First-principles data

Q: What does BEEF-vdW give for LiTiPdIn (F-43m)?
A: The lowest Γ-point phonon frequency excluding acoustic modes (imaginary reported as negative) is 162.6 cm-1.

Task: estimate the r2SCAN result for the (010) surface of IrCuAl2 (Cmme) (ending in IrAl over CuAl).
Answer: WF 4.70 eV

Task: estimate the PBEsol+DMFT result for YMn2Si2 (I4/mmm).
Answer: max. long-lived d moment (PM state) 1.808 μB and maximum equal-time d-shell moment 2.533 μB

Task: estimate the r²SCAN+rVV10 result for TlMgScCl6 (P-31c).
Answer: magnitude of CQ(Cl) 10.3 MHz and highest nuclear quadrupole resonance frequency of chlorine 5.30 MHz

Q: What does r²SCAN+rVV10 give for Tl3U3ZrS8 (R-3m)?
A: The EFG Vzz (Tl) is -6.69 ×10²¹ V/m², the (Vxx − Vyy)/Vzz at the Tl site is 0.64, the EFG Vzz (Zr) is -0.76 ×10²¹ V/m², the (Vxx − Vyy)/Vzz at the Zr site is 0.00, the magnitude of CQ(Zr) is 3.25 MHz and the highest nuclear quadrupole resonance frequency of zirconium is 0.975 MHz.

Task: estimate the HSE06 result for B on N's site next to C on N's site in h-BN (P63/mmc) (remark: B_N–C_N(+3) may not be converged; B_N(+1) may not be converged).
Answer: pairing energy for Fermi level at the valence band maximum (positive if bound) 2.06 eV

Task: estimate the PBEsol result for a neutral ruthenium monovacancy (V_Ru) (site 2 of 2) in Ti8Ru3Pd (P4/mmm) (48-atom cell).
Answer: near-Fermi-level density of states (DOS, window half-width ≈ 0.4 eV) 0.916 states/eV per atom

Q: What does r²SCAN+rVV10 give for Sb3Te (R-3m)?
A: The plasma frequency ωp is 9.24 eV, the root-mean-square Fermi velocity is 13.5 ×10⁵ m/s, the λ × ρ0 is 8.12 ×10⁻¹⁶ Ω m², the lowest plasma frequency ωp is 9.19 eV, the maximum plasma frequency is 9.33 eV and the product of resistivity and electron mean free path along the most favourable axis is 7.97 ×10⁻¹⁶ Ω m².

Q: What does r²SCAN+rVV10 give for BaSrLa2Se4 (P2/m)?
A: The interband imaginary permittivity ε″ at 3 eV is 0.52 and the interband imaginary permittivity ε″ at 5 eV is 6.7.

Q: What does r2SCAN give for Pt in dilute solid solution in La6Pd13Zn4 (Im-3m) (remark: it replaces Pd; with a chemical potential of -0.99 eV for the replaced atom)?
A: The solution energy relative to the elemental solute is -2.04 eV.

Task: estimate the r2SCAN result for Ni4Sb3Te5 (R3).
Answer: bulk modulus 84 GPa

Q: What does r2SCAN give for EuRh2Ge2 (I4/mmm)?
A: The EFG Vzz (Ge) is 5.39 ×10²¹ V/m², the (Vxx − Vyy)/Vzz at the Ge site is 0.00, the magnitude of CQ(Ge) is 25.5 MHz and the highest nuclear quadrupole resonance frequency of germanium is 4.26 MHz.

Q: What does HSE06 give for BeCu2SnSeS3 (P1) (at 20 GPa)?
A: The lowest Γ-point phonon frequency excluding acoustic modes (imaginary reported as negative) is 42.49 cm-1.

Task: estimate the r2SCAN result for spinel MgTi2S4.
Answer: magnetization M 0.29 Bohr magnetons per atom

Task: estimate the HSE06+SOC result for electrons in the conduction band of wurtzite boron arsenide.
Answer: Seebeck coefficient at 600 K and a carrier concentration of 1e+18 cm⁻³ -624 μV/K, Seebeck coefficient at 600 K and a carrier concentration of 1e+19 cm⁻³ -427 μV/K, Seebeck coefficient at 600 K and a carrier concentration of 1e+20 cm⁻³ -239 μV/K and Seebeck coefficient at 600 K and a carrier concentration of 1e+21 cm⁻³ -108 μV/K

Task: estimate the r²SCAN-L result for dibarium ferrite (Ba2Fe2O5) (P4/mmm) (remark: not the ground state).
Answer: near-Fermi-level density of states (DOS, window half-width ≈ 0.2 eV) 0.469 states/eV per atom, spin polarization near the Fermi level -58.95 % and maximum atom-resolved spin moment 3.494 μB
In experiments on BaFeO2.5 (monoclinic vacancy-ordered perovskite, P21/c), the ordered moment is 3.8 μB (for Fe, 300 K, neutron powder diffraction).

Q: What does r2SCAN give for Y3CoGa3Sn2 (P-62m)?
A: The Y 4d PDOS per atom integrated over occupied states is 2.1, the yttrium 4d band centre (filled states only, Fermi level at zero) is -2.40 eV, the Co 3d PDOS per atom integrated over occupied states is 7.9, the cobalt 3d band centre (filled states only, Fermi level at zero) is -1.68 eV, the Ga 4s PDOS per atom integrated over occupied states is 1.1 and the gallium 4s band centre (filled states only, Fermi level at zero) is -6.61 eV.

Task: estimate the r2SCAN result for HfZr2C3 (C2/m).
Answer: G-modulus 179 GPa, Young's modulus 428 GPa, Poisson's ratio 0.20, crystal density 8.53 g/cc, bulk modulus under hydrostatic loading 235 GPa and universal anisotropy factor AU 0.01

Q: What does r2SCAN give for Zn8TeSe2S5 (P-42m)?
A: The volume per atom is 21.4 A^3/atom.

Q: What does r2SCAN give for Nb5FeRu10B4 (P4/m)?
A: The maximum sphere-projected spin moment is 3.32 μB.

Q: What does rVV10 give for CuCd(SeO3)2 (P21/c)?
A: The enthalpy of formation is -0.93 eV atom⁻¹.

Task: estimate the LDA result for Pt3STe3Se2 (R3) (remark: doubtful: it includes the strain energy of another functional's geometry).
Answer: formation energy referenced to the R3 phases of Pt3SSe5 and Pt3STe5 6.352 meV/atom

Q: What does r²SCAN with HSE06 band edges give for Dy on Sr's site in SrCuSbOSe2 (P21/m) (remark: 4f levels left out)?
A: The E(-/+) - E_VBM is 1.34 eV and the E_CBM - E(-/+) is 0.52 eV.

Task: estimate the r2SCAN result for Ni4IrN (Cmmm).
Answer: max. atomic moment 0.93 μB, saturation magnetisation μ_0M_s 0.00 T, magnitude of the spin polarization at the Fermi level 0.00 % and ferromagnetic stabilization energy relative to the lowest competing magnetic order -7 meV per magnetic atom